Crystal & Symmetry & Case & Method & Remark & Result & lab value \\
\hline
trigonal NaAgSbBr6 & P312 & - & r2SCAN+rVV10 & - & field gradient Vzz (Na) -0.05 ×10²¹ V/m²; field gradient's asymmetry (Na) 0.00; quadrupole coupling size (Na) 0.132 MHz; highest NQR line (Na) 0.066 MHz; field gradient Vzz (Ag) 0.76 ×10²¹ V/m²; field gradient's asymmetry (Ag) 0.00 & - \\
orthorhombic Ti2NbCo3 & Imma & neutral Co-on-Ti antisite (12-fold site), 24-atom cell, chemical potentials of the pure elements & DFT (LDA) & doubtful: it includes the strain energy of another functional's geometry & defect formation energy 1.5 eV & - \\
HgBeS2 & I-42d & - & DFT-r2SCAN & - & mean Bader charge (Hg) 0.60 e; mean Bader charge (Be) 1.68 e; mean Bader charge (S) -1.14 e & - \\
rhombohedral Sr3Rh7Si2 & R-3m & - & DFT-r2SCAN & - & interband ε2 (0.5 eV) 76; interband ε2 (0.75 eV) 75; interband ε2 (1 eV) 55; interband ε2 (1.25 eV) 39; interband ε2 (1.5 eV) 28; interband ε2 (2 eV) 17 & - \\
InN & F-43m & -0.8% biaxial strain in the (001) plane & DFT-PBEsol & - & energy relative to the unstrained cell 0.921 meV/atom; mean in-plane stress, positive in tension -1.077 GPa & - \\
rhombohedral Sc3Zr3TaN8 & R-3m & - & DFT-r2SCAN & - & resistivity times mean free path along worst axis 18.6 ×10⁻¹⁶ Ω m² & - \\
cubic La2Fe2O7 & Fd-3m & - & r2SCAN+U & - & states at the Fermi level per eV per atom of its element (La 5d) 0.016; states at the Fermi level per eV per atom of its element (La 4f) 0.007; states at the Fermi level per eV per atom of its element (Fe 3d) 0.17; states at the Fermi level per eV per atom of its element (O 2p) 0.21 & - \\
PtF4 & Fdd2 & - & DFT-r2SCAN & - & mean Bader charge (Pt) 2.04 e; mean Bader charge (F) -0.51 e & - \\
tetragonal AgTlSiSe4 & I-4 & - & DFT-HSE06 & doubtful & hole mass (harmonic mean over directions) 0.976 m_e & - \\
TaRh3Zn2 & P4/mmm & - & DFT-r2SCAN & - & energy of formation -0.6 eV per atom & - \\
cubic NpMn2 & Fd-3m & - & DFT-PBEsol & doubtful & density of states within about 0.2 eV of the Fermi level 2.078 states/eV per atom; spin polarisation near the Fermi level -5.34 %; largest spin moment on one atom 1.946 μB & NpMn2 (cubic Laves phase (MgCu2 type), Fd-3m): ordered moment 0.3 μB (for Np, neutron diffraction or Mössbauer) \\
orthorhombic Fe2BiSbO8 & Immm & - & DFT-PBEsol & without LO-TO splitting & top optical phonon 684 cm⁻¹ & - \\
cubic YTiIr2 & Fm-3m & - & DFT-r2SCAN & - & states at the Fermi level per eV per atom of its element (Y 4d) 0.23; states at the Fermi level per eV per atom of its element (Ti 3d) 1.19; states at the Fermi level per eV per atom of its element (Ir 5d) 0.76 & - \\
rhombohedral K3SbSe4 & R3c & - & r2SCAN+rVV10 & - & band centre from the valence band top (filled shells, Se 4p) -1.26 eV & - \\
anorthite (CaAl2Si2O8) & P-1 & excess electron self-trapped as a small polaron & DFT-r2SCAN & no self-trapped carrier was found & trapping energy 0.00 eV & - \\
orthorhombic Ga5As3S3 & Pmm2 & substitutional Mg on the Ga site, 2g (0, 0.35, 0.03), in the defect's most favourable growth limit & r2SCAN with HSE06 band edges & further charges may be stable & formation energy with Fermi level at valence band top (charge 0) 1.21 eV; formation energy with Fermi level at valence band top (charge -1) 1.70 eV & - \\
C10H28Cl2N2O2S2 & P-1 & - & r2SCAN+rVV10 & - & distance to the next valence band 0.34 eV & - \\
orthorhombic La4Ti5O2S12 & Amm2 & - & DFT-HSE06 & - & calculated band gap 1.1 eV & - \\
hexagonal ZrCoP & P63/mmc & - & DFT-HSE06 & - & calculated band gap 0.0 eV & - \\
monoclinic TbHo3S6 & P21/m & - & DFT-r2SCAN & - & volume 23 Å³ per atom & - \\
tetragonal Ti5MoAu2 & P-4m2 & - & DFT-PBEsol & - & lowest optical phonon at the zone centre (negative if imaginary) 95.71 cm⁻¹; resistivity from phonons at 300 K (in the basal plane) 38.47 μΩ cm; resistivity from phonons at 300 K (along c) 72.09 μΩ cm; electron-phonon coupling constant λ 0.336; electrons' mean free path at 300 K 4.054 nm & - \\
cubic LuAu5 & F-43m & - & DFT (LDA) & - & density of states within about 0.2 eV of the Fermi level 0.487 states/eV per atom & - \\
monoclinic La2SiO5 & C2/c & - & DFT-r2SCAN & - & elastic constant (C44) 55.1 GPa; elastic constant (C55) 30.3 GPa; elastic constant (C66) 14.0 GPa; elastic constant (C15) -2.1 GPa; elastic constant (C25) -3.8 GPa; elastic constant (C35) -1.0 GPa & - \\
rhombohedral MnBr2 & R-3m & - & DFT-HSE06 & - & calculated band gap 4.1 eV & MnBr2 (P-3m1): band gap 4.4 eV (film, 1 layer, 1.7 K, scanning tunnelling spectroscopy) \\
Ca2Pt6As & C2/m & - & DFT-r2SCAN & - & nearest neighbours (Pt–As) 2.46 Å; nearest neighbours (Ca–Pt) 2.95 Å & - \\
rhombohedral NaHoS2 & R-3m & positive charge carriers (holes) & DFT-HSE06 & - & highest power factor over relaxation time (with a coefficient of at least 100 microvolt per K, 300 K) 18 ×10¹⁰ W/(m K² s) & - \\
Ca2AuO2Cl & R-3m & -2% biaxial strain in the (0001) plane & DFT-PBEsol & - & mean electron mass 0.53 electron masses & - \\
trigonal Rb3Na2GaF9 & P-3m1 & - & DFT-r2SCAN & - & spin polarisation of current -100 % & - \\
cubic La11Ru12C18 & I-43m & - & DFT-r2SCAN & - & nearest neighbours (C–C) 1.44 Å; nearest neighbours (Ru–C) 1.92 Å; nearest neighbours (La–C) 2.78 Å; nearest neighbours (La–Ru) 3.11 Å & - \\
rhombohedral ordered Sc0.5Al0.5N & R-3m & biaxial ε_∥ = +3%, (0001) plane & DFT-PBEsol & - & energy relative to the unstrained cell 28.57 meV/atom; mean in-plane stress, positive in tension 15.09 GPa & - \\
tetragonal Sc2Co4GaGe3 & P-4m2 & - & DFT-r2SCAN & - & mean Bader basin volume (Sc) 11.3 Å³; mean Bader basin volume (Co) 14.4 Å³; mean Bader basin volume (Ga) 14.2 Å³; mean Bader basin volume (Ge) 17.0 Å³ & - \\
Mg4Rh2AgAu & R-3m & - & DFT-r2SCAN & - & absorption of a small sphere in water (400 to 700 nm) 23 μm²/μm³; absorption of a small sphere in water (700 to 1350 nm) 5.0 μm²/μm³ & - \\